Task: estimate the PW91 result for Si_{P} in gamma-Ca3P2O8 (25% Si doping).
Answer: total spin magnetic moment of the cell 1 μ_B and largest atomic spin magnetic moment 0.257 μ_B

Task: estimate the RPBE result for the (001) surface plane of UAu2Pb (space group I4/mmm).
Answer: RPBE ΔE_ads(*H) 0.18 eV, energy of adsorption of CO (GGA-RPBE) -0.84 eV and RPBE adsorption energy of H relative to that of CO 1.01 eV

Q: What does DFT (r2SCAN) give for KO3Br (space group R3m)?
A: The calculated bandgap energy is 4.06 eV.

Task: estimate the PET-MAD-S 1.6 (machine-learned potential) result for HfZr4V2N7 (space group Cm).
Answer: lowest zone-center optical phonon frequency (negative if imaginary) 95.42 1/cm

Q: What does DFT (PBEsol) give for TaNb (space group Pm-3m)?
A: The formation energy per atom is 0.00 eV per atom.

Q: What does DFT (r2SCAN) give for rock-salt BaS (space group Fm-3m)?
A: The atomic volume is 33.2 Å³ per atom.
Experiment gives it a volume of 32.58 Å³/atom (diffraction).

Task: estimate the r2SCAN+rVV10 result for CsTlAg2Se2 (space group P2_1/m).
Answer: net spin moment 0.00 Bohr magnetons per atom

Task: estimate the r2SCAN+rVV10 result for Na2Sb2B2O7 (space group P-3m1).
Answer: density ρ 4.49 g/cm³, E_compound − E_competing phases 52 meV per atom and cohesive energy 5.14 eV per atom

Task: estimate the r2SCAN+U+rVV10 result for InVCl3 (space group P63/mmc).
Answer: net spin moment 0.00 Bohr magnetons per atom

Task: estimate the PBE+D4 result for w-InN (under biaxial strain of -1.5% in the (0001) plane).
Answer: strain energy Es 5.477 meV per atom and mean in-plane stress (negative in compression) -3.758 GPa

Task: estimate the DFT (r2SCAN) result for CaH(NH2) (space group I4_1md).
Answer: E_compound − E_competing phases 47 meV per atom

Task: estimate the DFT (PBE) result for body-centered cubic Li (I-43d symmetry prior to optimization).
Answer: atomic volume 20.3 Å³ per atom
When Li (Im-3m) is measured, the volume is 21.61 Å³/atom (293 K, diffraction).

Q: What does DFT (r2SCAN) give for Sr2AsCl (space group Pnma)?
A: The formation energy per atom is -1.98 eV per atom.

Task: estimate the hybrid DFT (HSE06) result for K2AuSb (space group P63/mmc).
Answer: calculated bandgap energy 0.00 eV

Q: What does r2SCAN+rVV10 give for Sr2TaN3 (space group C2/c)?
A: The shear modulus μ is 42 GPa and the E is 108 GPa.

Task: estimate the a calculation of effective masses (r2SCAN on HSE06's structure, without spin-orbit coupling) result for GeSbAsO6 (space group P312).
Answer: r2SCAN-calculated average mh* 0.53 m_0, conduction-band density of states effective mass 0.54 m_0, minimum directional electron effective mass 0.51 m_0, effective electron mass mn* in the direction of largest mass 0.53 m_0, interband spacing to the next-higher band at the electron band edge 1.19 eV and density of states effective mass of holes mdh 0.83 m_0

Task: estimate the DFT (r2SCAN) result for braggite PdPt3S4.
Answer: formation energy per atom -0.50 eV per atom

Q: What does HSEsol give for BeGaBS4 (space group I222)?
A: The formation energy per atom is -0.63 eV per atom.

Task: estimate the DFT (PBEsol) result for Rb2HgO2 (space group I4/mmm).
Answer: atomic volume 24.1 Å³ per atom
Experiment gives Rb2HgO2 (I4/mmm) a volume of 24.20 Å³/atom (diffraction).

Task: estimate the DFT (LDA) result for ThSbTe (space group P4/nmm).
Answer: atomic volume 28.3 Å³ per atom

Q: What does DFT (r2SCAN) give for ellisite (Tl3AsS3)?
A: The net spin moment is 0.00 Bohr magnetons per atom.

Q: What does DFT (PBEsol) give for NbP (space group P-6m2)?
A: The elastic-constant Debye temperature TD is 565.3 K.

Task: estimate the strained cells' stresses (r2SCAN+rVV10) result for alpha-PdCl2.
Answer: longitudinal elastic stiffness given to AMSET 37 GPa

Q: What does DFT (LDA) give for zinc blende AlP?
A: The atomic volume is 20.2 Å³ per atom.

Q: What does vdW-DF-cx give for the (100) surface plane of PdNi (space group Pmmn) (9.4 Å thick)?
A: The net spin moment is 0.52 Bohr magnetons per atom.

Task: estimate the DFT (r2SCAN) result for GdAlSi (space group I41md).
Answer: highest magnetic moment on any atom 7.16 μ_B, μ_0M_s 0.00 T, absolute value of the spin polarization at EF 0.0 % and E(lowest non-FM order) − E(FM) -31 meV per magnetic atom

Task: estimate the DFT (r2SCAN) result for zircon TbVO4.
Answer: atomic volume 13.4 Å³ per atom
As measured, TbVO4 (I41/amd) has a volume of 13.44 Å³/atom (diffraction).

Task: estimate the DFT (r2SCAN) result for TlTe (space group Fm-3m).
Answer: calculated bandgap energy 0.00 eV

Q: What does DFT (r2SCAN) give for KSbO3 (space group R-3)?
A: The atomic volume is 15.4 Å³ per atom.
As measured, it has a volume of 15.11 Å³/atom (diffraction).

Q: What does r2SCAN+U+rVV10 give for Fe7Ti9O24 (space group P1)?
A: The density ρ is 4.75 g/cm³ and the E_compound − E_competing phases is 28 meV per atom.

Task: estimate the hybrid DFT (HSE06) result for the (11-20) surface plane of Al2PSb (space group R3m) (4.1 Å thick).
Answer: calculated bandgap energy 2.55 eV

Q: What does PBEsol+DMFT at 600 K, paramagnetic give for corundum-type V2O3 (space group R-3c) (double counting: following, kelvin: 600)?
A: The charge gap of the paramagnetic DMFT solution is 0.0 eV, the DMFT mass enhancement 1/Z is 4.5, the DMFT Sommerfeld coefficient Cel/T per formula unit is 69.6 mJ/(mol K²), the maximum persistent local moment μ_loc (one Cartesian component, paramagnetic DMFT) is 1.5 μ_B and the largest instantaneous local magnetic moment along one axis from DMFT is 2.03 μ_B.
In experiments on V2O3 (C2/c), the band gap is 0.6 eV (at an unstated temperature).